* Cs3SmP2S8(101) (space group P21/c, no. 14), terminated by Cs (out of CsS) over half a plane of S, S, S (out of CsS), CsS, 2 P (out of CsP2S), CsS (out of CsP2S), Sm, 2 S, Cs (out of CsS), 2 S, half a plane of S, S, S (out of CsS) and 2 S, from the bulk band edges: r2SCAN+rVV10 (remark: 4f levels left out) conduction band minimum below the vacuum level 2.07 eV
* YZn9Al2 (space group I41/amd, no. 141): r2SCAN meta-GGA bulk resistivity times mean free path along the axis where the product is largest 29.0 ×10⁻¹⁶ Ω m²
* AgBi2SnS5 (space group Cmc21, no. 36): r2SCAN+rVV10 enthalpy of formation -0.33 eV/atom
* CsO3I (space group R3m, no. 160): HSE06 hybrid DFT (remark: doubtful: two programs disagree under PBEsol) theoretical energy gap 4.56 eV; vs observed: band gap = 4.2 eV (powder)
* PtAu3B4 (space group C222, no. 21): GGA-PBEsol reflectivity at 589 nm 34.87 %, real refractive index (589 nm) 1.829, extinction coefficient k at 589 nm 1.797, real refractive index (193 nm) 1.775, extinction coefficient k at 193 nm 1.684
* double perovskite Sr2CoUO6, at 300 K: r2SCAN+U lattice heat conductivity 3.2 W/mK, κL (isotopically pure) 3.2 W/mK, κph with boundary scattering for 100 nm grains 2.5 W/mK, phonon thermal diffusivity 1.3 mm²/s, CV/V 2.52 MJ/(m³ K), heat-capacity-weighted phonon–phonon linewidth in per cent of frequency 3.3
* LiMn3(HSeO3)6(SeO3)2 (space group R-3, no. 148): r2SCAN+U shifted to the HSE06 gap absorption threshold for vertical transitions at α = 1 μm⁻¹ 3.41 eV, theoretical absorption threshold measured from the band-gap energy 0.13 eV, absorption threshold for vertical transitions at α = 10 μm⁻¹ 4.68 eV, 589 nm absorption coefficient due to k-conserving transitions 0.00 per μm, ideal solar conversion efficiency of a 0.5 micron thick PV cell without phonon-assisted absorption 1.7 %
* LiRaGaF6 (space group P312): r2SCAN meta-GGA enthalpy of formation -3.40 eV/atom
* La2PdIrMg4 (space group Amm2, no. 38), on the lattice of La2PdIrIn4: PET-OMAD-S (machine-learned potential) lowest optical phonon frequency at Γ (imaginary shown as negative) -121.4 1/cm
* C10H14O3 (space group P21, no. 4): r2SCAN+rVV10 ratio of bulk modulus to shear modulus 2.27, compressional wave velocity 3.69 km s⁻¹, S-wave velocity VS 1.95 km s⁻¹, mean acoustic wave velocity 2.18 km s⁻¹, Debye temperature 324 K, minimum lattice thermal conductivity 1.1 W/mK
* CrV2ZnN (space group P4/mmm, no. 123): DFT-LDA (remark: doubtful: it includes the strain energy of another functional's geometry) enthalpy of formation -0.66 eV/atom
* CuFeAlO4 (space group C2221): r2SCAN+U E_above_hull 81 meV/atom, D_calc 4.96 g/cm3
* Mg2Hg2Te3I2 (space group P-4m2): r2SCAN+rVV10 D_calc 5.50 g/cm3, decomposition energy (negative if stable) 34 meV/atom, crystal binding energy relative to isolated atoms 2.40 eV/atom
* Ca4In2Sn5 (space group P2/m): r2SCAN meta-GGA interband part of Im ε(ω) at a photon energy of 0.5 eV 75, interband part of Im ε(ω) at a photon energy of 0.75 eV 58, interband part of Im ε(ω) at a photon energy of 1 eV 52, interband part of Im ε(ω) at a photon energy of 1.25 eV 40, interband part of Im ε(ω) at a photon energy of 1.5 eV 31, interband part of Im ε(ω) at a photon energy of 2 eV 18
* V10Fe (space group C2/m, no. 12): r2SCAN meta-GGA average volume per atom 13.0 Å^3/atom
* HoBi2O4Cl (space group P4/mmm, no. 123), at 600 K: r2SCAN meta-GGA median phonon MFP for thermal transport 12 nm, median phonon group velocity (heat-carrying modes) 2.2 km s⁻¹, median phonon scattering time for heat-carrying modes 5.6 ps
* AuAl (space group P212121): r2SCAN meta-GGA magnetic moment 0.00 μB per atom
* Rb4NaLu3Ta2O12 (space group P2221, no. 17): r2SCANh average volume per atom 16.7 Å^3/atom
* ordered Hf0.5Zr0.5(10-10) (space group P-6m2, no. 187): r2SCAN meta-GGA surface formation energy 1.94 J m⁻²
* SrZn2WN4 (space group I-42m, no. 121), free holes: r2SCAN + spin-orbit coupling maximum PF/τ at 300 K 17 ×10¹⁰ W/(m K² s), maximum PF/τ at 600 K 54 ×10¹⁰ W/(m K² s), maximum PF/τ at 900 K 77 ×10¹⁰ W/(m K² s)
* RbKS (space group F-43m, no. 216): PET-OMat-S (machine-learned potential) lowest optical phonon frequency at Γ (imaginary shown as negative) 99.50 1/cm, direction-averaged lattice contribution to the thermal conductivity at 300 K 1.592 W/mK, mean κ_lat of the monoisotopic crystal at T = 300 K 1.595 W/mK
* LaGaOS2 (space group Pbcm, no. 57), point defect V_O, in the growth that favours it most: r2SCAN with HSE06 band edges (remark: further charges may be stable) formation energy (EF = Eg/2) 1.16 eV
* Mg2ZnIn (space group P4/mmm, no. 123): r2SCAN meta-GGA D_calc 4.72 g/cm3
* Hf3V11C12 (space group R-3, no. 148), point defect H_i: r2SCAN meta-GGA binding energy (BE) of one additional H atom 0.28 eV, relaxation volume of one H interstitial 0.9 Å^3, Δμ_tot of the cell upon incorporation of a single H atom 0.00 μB